Task: estimate the PET-MAD-S 1.6 (machine-learned potential) result for wurtzite-derived Mg2PN3.
Answer: average volume per atom 11 Å3/atom
Experimentally, it has a volume of 10.87 Å³/atom (diffraction).